Calculated properties

MACE-MPA-0+D3(BJ) (machine-learned potential) predicts that Zn2Hg2CdTe5 [R3m] has a ΔH_f of -0.24 eV/atom.

PBEsol predicts that Ag4Li [Immm] has a ΔH_f of -0.09 eV/atom.

r2SCAN gives IrO5P [C2/c] a ΔH_f of -1.50 eV/atom.

LDA gives Ga2Ru2YB [P4/mmm] a ΔH_f of -0.61 eV/atom.

r²SCAN+rVV10 gives AuZnSr4 [P4/mmm] a ΔH_f of -0.23 eV/atom.

MACE-MPA-0+D3(BJ) (machine-learned potential) gives Cu3LiO2 [P2] a ΔH_f of -0.78 eV/atom.

r2SCAN predicts that BiZr5 [C2/m] has a ΔH_f of -0.11 eV/atom.

PBEsol gives TaAlPb2O6 [P4/mmm] a ΔH_f of -2.31 eV/atom.

r2SCAN predicts that AlPt2Ba [Pmmn] has a ΔH_f of -0.99 eV/atom.

r²SCAN+rVV10 gives TcCu2RbBr8 [C2/m] a ΔH_f of -0.70 eV/atom.

Measurements on TaYO4 (P2/c) find a formation enthalpy of -2067 kJ/mol (M' monoclinic, powder, 298 K, oxide melt solution calorimetry with literature oxide enthalpies). vdW-DF2 predicts that M'-TaYO4 has a ΔH_f of -3.64 eV/atom.

PBEsol predicts that BiPtS [P2_13] has a ΔH_f of -0.36 eV/atom.

r2SCAN gives SrPt5Ga2 [Immm] a ΔH_f of -0.75 eV/atom.

r2SCAN gives GeV4S8 [I-4m2] a ΔH_f of -1.04 eV/atom.

r²SCAN+rVV10 predicts that InZnTe [Pc] has a ΔH_f of -0.32 eV/atom.

r²SCAN+U gives V2Dy5O12 [P-1] a ΔH_f of -3.54 eV/atom.

PET-OMAD-S (machine-learned potential) gives CuAgAs2S2 [Pmc21] (1 + 1 superlattice) a ΔH_f of -0.11 eV/atom.

SevenNet-0 (machine-learned potential) predicts that MnMoV2 [F-43m] has a ΔH_f of -0.14 eV/atom.

r²SCANh gives MnPt [P4/mmm] a ΔH_f of -0.84 eV/atom.

PBEsol predicts that Cu4RhTa [F-43m] has a ΔH_f of -0.13 eV/atom.

r2SCAN gives Cd4CeSr4LiAs7 [R3m] a ΔH_f of -1.02 eV/atom.

As measured, PtSi (Pnma) has a formation enthalpy of -120 kJ/mol, or -0.62 eV/atom (298.15 K). PBE+D3 gives orthorhombic PtSi [Pnma] a ΔH_f of -0.71 eV/atom.

r²SCAN+rVV10 predicts that TaAs2 [C2/m] has a ΔH_f of -0.56 eV/atom.

r2SCAN gives La2SiBC [P21/m] a ΔH_f of -0.56 eV/atom.

r²SCAN+rVV10 gives Ba8PtN2 [C2/c] a ΔH_f of -0.47 eV/atom.

r²SCAN+rVV10 gives Au2BaSiSe4 [I222] a ΔH_f of -0.84 eV/atom.

r2SCAN gives Y2Ni4InSn3 [P-4m2] a ΔH_f of -0.49 eV/atom.

r²SCAN+U gives NiCaSrF6 [P-31c] a ΔH_f of -3.54 eV/atom.

LDA predicts that Ge4SSe2Te [P2/m] has a ΔH_f of -0.20 eV/atom.

r²SCAN+U predicts that CuFe2P3O12 [R-3c] has a ΔH_f of -1.98 eV/atom.

MACE-MPA-0 (machine-learned potential) gives SiGe5 [P2_1/m] a ΔH_f of 0.01 eV/atom.

r2SCAN gives GeSi7O16 [Immm] a ΔH_f of -2.72 eV/atom.